Computed values

Task: estimate the HSE result for Hf2SnN MAX phase (space group P63/mmc).
Answer: density of states within about 0.2 eV of the Fermi level 0.321 states/eV per atom

Q: What does HSE give for Ag2Al4CuIr (space group P3m1) (+0.8% uniaxial strain along [11-20])?
A: The density of states within about 0.2 eV of the Fermi level is 0.193 states/eV per atom, the energy relative to the unstrained cell is 0.506 meV/atom and the uniaxial stress, positive in tension is 1.129 GPa.

Task: estimate the r²SCAN result for ordered Ga1.5Al0.5NAs (space group Pm).
Answer: density of states within about 0.2 eV of the Fermi level 0.106 states/eV per atom

Task: estimate the DFT-LDA result for Co4FeTi (space group F-43m).
Answer: density of states within about 0.2 eV of the Fermi level 1.253 states/eV per atom, spin polarisation near the Fermi level -51.27 % and largest spin moment on one atom 2.640 μB

Q: What does DFT-LDA give for Ir7Zr (space group Fm-3m)?
A: The density of states within about 0.2 eV of the Fermi level is 0.746 states/eV per atom.

Q: What does BEEF-vdW give for AlCo (space group Pnma)?
A: The density of states within about 0.2 eV of the Fermi level is 0.941 states/eV per atom.

Task: estimate the HSE result for a (100)-oriented film of As2Au4Ba (about 12 Å thick (on the ordered crystal's own axes), with Ag for the outermost Au).
Answer: density of states within about 0.2 eV of the Fermi level 0.122 states/eV per atom

Q: What does LAK give for SiY2 (space group R-3m)?
A: The density of states within about 0.2 eV of the Fermi level is 0.692 states/eV per atom and the mean Fermi velocity is 2.951 10⁵ m/s.

Task: estimate the TPSS result for Zr3Ag (space group Pm-3n) (on the lattice of Zr3Zn).
Answer: density of states within about 0.2 eV of the Fermi level 1.299 states/eV per atom

Task: estimate the r²SCAN result for Ga3P2As (space group Immm) (on the lattice of In3P2As).
Answer: density of states within about 0.2 eV of the Fermi level 0.617 states/eV per atom

Q: What does AM05 give for NiPt5Si2Sn (space group I-4m2)?
A: The density of states within about 0.2 eV of the Fermi level is 0.314 states/eV per atom.

Q: What does WC give for Pt2SrZn3 (space group P6/mmm)?
A: The density of states within about 0.2 eV of the Fermi level is 0.358 states/eV per atom.

Task: estimate the MS-B86bl result for CGe3Si2Ta2 (space group Cmm2).
Answer: density of states within about 0.2 eV of the Fermi level 0.575 states/eV per atom

Task: estimate the WC result for InSe2Y (space group C2/c).
Answer: density of states within about 0.2 eV of the Fermi level 0.333 states/eV per atom

Task: estimate the r²SCAN result for Al (aluminum) (space group P6/mmm).
Answer: density of states within about 0.2 eV of the Fermi level 0.477 states/eV per atom

Task: estimate the WC result for PdS2 (palladium disulfide) (space group Pnnm) (+3.6% biaxial strain in the (100) plane).
Answer: density of states within about 0.2 eV of the Fermi level 0.549 states/eV per atom

Task: estimate the LDA+SOC result for Fe2In (space group P-3m1) (on the lattice of Fe2Al).
Answer: density of states within about 0.2 eV of the Fermi level 0.669 states/eV per atom, largest spin moment on one atom 2.093 μB and largest orbital moment on one atom, in size 0.047 μB

Task: estimate the GGA-PBEsol result for AlCdIn2Pt2 (space group P-4m2).
Answer: density of states within about 0.2 eV of the Fermi level 0.366 states/eV per atom, shear modulus (Hill average) 25.93 GPa, Young's modulus (Hill average) 72.23 GPa, elastic constant C11 148.0 GPa, elastic constant C12 93.53 GPa and elastic constant C13 97.02 GPa

Q: What does TM give for the (10-10) surface of BaPdAg2 (space group R-3m) (8.0 Å film)?
A: The density of states within about 0.2 eV of the Fermi level is 0.363 states/eV per atom.

As measured, Cr2AlC (P63/mmc) has a shear modulus of 105 GPa (polycrystal, ultrasonic speeds of sound) and a Young's modulus of 285 GPa (ceramic).
Q: What does GGA-PBEsol give for Cr2AlC MAX phase (space group P63/mmc)?
A: The density of states within about 0.2 eV of the Fermi level is 0.811 states/eV per atom, the shear modulus (Hill average) is 147.5 GPa, the Young's modulus (Hill average) is 356.3 GPa, the elastic constant C11 is 397.4 GPa, the elastic constant C12 is 90.49 GPa and the elastic constant C13 is 117.0 GPa.

Q: What does SCAN give for Ge2NiRuSr (space group I-4m2) (+1.6% biaxial strain in the (100) plane)?
A: The density of states within about 0.2 eV of the Fermi level is 0.322 states/eV per atom.

Task: estimate the WC result for Ni3Pd3V2 (space group Fmmm).
Answer: density of states within about 0.2 eV of the Fermi level 1.188 states/eV per atom, spin polarisation near the Fermi level 93.97 % and largest spin moment on one atom 1.237 μB

Q: What does AM05 give for Ti2MnRh2PdGa2 (space group P-4m2)?
A: The density of states within about 0.2 eV of the Fermi level is 0.352 states/eV per atom.

Q: What does r²SCAN give for AgFeO4 (space group I-4) (on the lattice of RuAgO4) (remark: doubtful: it relaxed to a cell whose proportions differ from the given one's by over 8%)?
A: The density of states within about 0.2 eV of the Fermi level is 0.475 states/eV per atom, the spin polarisation near the Fermi level is 82.71 % and the largest spin moment on one atom is 1.019 μB.